| Formula | Space group | Functional | Bulk modulus [GPa] | observed |
|---|---|---|---|---|
| Sr₂AgSb | R3̄m, #166 | MACE-MPA-0 (machine-learned potential) | 27 | - |
| BaCo₃(P₂O₇)₂ | P2₁/c, #14 | r2SCAN+U | 92 | - |
| Y₅AuZn₄ | P4/mmm, #123 | r2SCAN | 70 | - |
| silica | C2/m, #12 | r2SCAN+U+rVV10 | 33 | SiO2 (rutile-type (stishovite), P42/mnm): bulk modulus = 302 GPa (ultrasonic interferometry) |